Researchers measured K3TbSi2O7 (P63/mcm, 78 atoms per cell, diffraction) and found that its unit cell volume is 1218 Å³, or 15.61 Å³ per atom.
Researchers measured NaAg2 (Fd-3m, 24 atoms per cell, quoted from Kienast) and found that its unit cell volume is 497.4 Å³, or 20.72 Å³ per atom.
When CaCo2Si2 (I4/mmm, 10 atoms per cell, X-ray diffraction) is measured, the unit cell volume is 152.1 Å³, or 15.21 Å³ per atom.
When Pb2ClOF (Cmme, Z = 4, diffraction) is measured, the unit cell volume is 411 Å³, or 20.55 Å³ per atom.
When TaS2 (P63/mmc, 6 atoms per cell, powder XRD) is measured, the unit cell volume is 114.8 Å³, or 19.13 Å³ per atom.
Researchers measured ZnAl2Se4 (I-4, 14 atoms per cell, X-ray diffraction) and found that its unit cell volume is 336.1 Å³, or 24.01 Å³ per atom.
Researchers measured CdC6O2N10H6S (P-1, 52 atoms per cell, 293 K, diffraction) and found that its unit cell volume is 644.5 Å³, or 12.39 Å³ per atom.
Researchers measured Pt2Si (α, ZrH2 type, I4/mmm, 6 atoms per cell, at 34 at.% Si) and found that its unit cell volume is 91.42 Å³, or 15.24 Å³ per atom.
Researchers measured MoC (α, fcc, Fm-3m, 8 atoms per cell) and found that its unit cell volume is 77.85 Å³, or 9.73 Å³ per atom.
Researchers measured TlDyS2 (alpha-NaFeO2 type, R-3m, hexagonal axes, Z = 3) and found that its unit cell volume is 319.1 Å³, or 26.59 Å³ per atom.
Researchers measured C10H8CdI2N2 (Cmmm, 46 atoms per cell, 180 K, diffraction) and found that its unit cell volume is 646.1 Å³, or 14.05 Å³ per atom.
When BaIn9Ir2 (P6/mmm, 12 atoms per cell, 293 K, diffraction) is measured, the unit cell volume is 289.9 Å³, or 24.16 Å³ per atom.